Simulation summary

GW (G0W0 from r2SCAN) predicts that Ba2HfO4 in I4/mmm has a calculated smallest direct gap of 5.53 eV, a quasiparticle renormalization factor Z at the VBM of 0.77, a Z(CBM) of 0.85, a calculated fundamental gap including spin–orbit effects of 5.32 eV and a calculated direct gap E_g,dir with spin-orbit coupling included of 5.47 eV.
HSE06+D3 predicts that ScSbPo3 in R3m has a calculated smallest direct gap of 0.30 eV, a crystallographic density D_x of 8.50 g/cm^3 and an energy above the convex hull of competing phases of 12 meV per atom.
hybrid DFT (HSE06) gives RbTl4F5 in I4/m a calculated smallest direct gap of 3.77 eV, a calculated fundamental gap including spin–orbit effects of 3.58 eV and a calculated direct gap E_g,dir with spin-orbit coupling included of 3.58 eV.
hybrid DFT (HSE06) gives SrTi(AsO4)2 in P-3 a calculated smallest direct gap of 4.52 eV and a calculated fundamental gap including spin–orbit effects of 4.30 eV.
hybrid DFT (HSE06) gives Ga-1212 Sr2EuCu2GaO7 a calculated smallest direct gap of 2.61 eV.
PBE0 predicts that monoclinic Y2O3 in C2/m has a calculated smallest direct gap of 6.59 eV, a crystallographic density D_x of 5.49 g/cm^3 and an energy above the convex hull of competing phases of 47 meV per atom. Measurements on it find a density of 5.43 g/cm³ (monoclinic). Measurements on Y2O3 (Ia-3) find a band gap of 5.6 eV (approximate value).
hybrid DFT (HSE06) gives K2Be2Si3O9 in P21/c a calculated smallest direct gap of 6.71 eV and a calculated fundamental gap including spin–orbit effects of 6.67 eV.
r2SCAN+U predicts that TlMg4Mn6O15 in R32 has a calculated smallest direct gap of 1.21 eV and a calculated fundamental gap including spin–orbit effects of 1.17 eV.
hybrid DFT (HSE06) gives NaNp2F9 in Pnma a calculated smallest direct gap of 3.73 eV.
DFT (r2SCAN) predicts that MgBr2 in P-3m1 has a calculated smallest direct gap of 5.28 eV. Experiment gives it a band gap of 8.2 eV.
GLLB-SC predicts that K2AgVS4 in Fddd (cell and ions relaxed in r2SCAN+rVV10) has a calculated smallest direct gap of 2.33 eV.
hybrid DFT (HSE06) gives CoTeO4 in P2_1/c a calculated smallest direct gap of 2.15 eV, a crystallographic density D_x of 6.22 g/cm^3 and an energy above the convex hull of competing phases of -68 meV per atom. In the lab, CoTeO4 (P21/c) shows a band gap of 2.42 eV (dirutile-type monoclinic, optical absorption spectroscopy).